At the r²SCAN level, ordered Sc3In0.5Ga0.5 (#200) shows a volume per atom of 22.1 Å³/atom.
At the TM level, titanium niobium nitride (TiNbN2) (#25) shows a volume per atom of 10.3 Å³/atom.
According to r²SCAN, the Fe-Pd-Pt compound Fe4PdPt3 (#47) has a volume per atom of 13.9 Å³/atom.
At the r²SCAN level, the Mg-Cu-Au compound MgCuAu6 (#123) shows a volume per atom of 16.7 Å³/atom.
At the r²SCAN level, copper manganese tantalum sulfide (Cu6MnTaS8) (#115) shows a volume per atom of 20.2 Å³/atom.
According to GGA-PBEsol, CsRhS2 (R-3m) has a volume per atom of 21.6 Å³/atom.
At the r²SCAN level, AlScO3 perovskite shows a volume per atom of 9.3 Å³/atom. When AlScO3 (Pnma) is measured, the volume is 9.30 Å³/atom (283 K, diffraction).
According to r²SCAN, MgPtO3 (R3c) has a volume per atom of 10.5 Å³/atom.
At the r2SCAN+U+rVV10 level, barium iron bromide (BaFeBr4) (#98) shows a volume per atom of 37.4 Å³/atom.
According to DFT-LDA, the Pt-Ni-Ga compound PtNi2Ga (#119) has a volume per atom of 12.0 Å³/atom.
According to r²SCAN, Ca2Pt3AgGa4 (P-4m2) has a volume per atom of 19.1 Å³/atom.
According to PET-MAD-S 1.6 (machine-learned potential), barium copper bismuth arsenide (Ba2Cu2BiAs) (#187) (1/1 SL) has a volume per atom of 28.0 Å³/atom.
At the PET-OMat-S (machine-learned potential) level, GeSi3 (C2/m) shows a volume per atom of 21.1 Å³/atom.
At the r2SCAN+rVV10 level, Zn2SiTe4 (#121) shows a volume per atom of 29.8 Å³/atom.
According to r²SCAN, the Y-Ir-Ga compound YIr2Ga3 (#63) has a volume per atom of 17.3 Å³/atom.
At the r²SCAN level, PdBaTeO6 (#149) shows a volume per atom of 15.3 Å³/atom.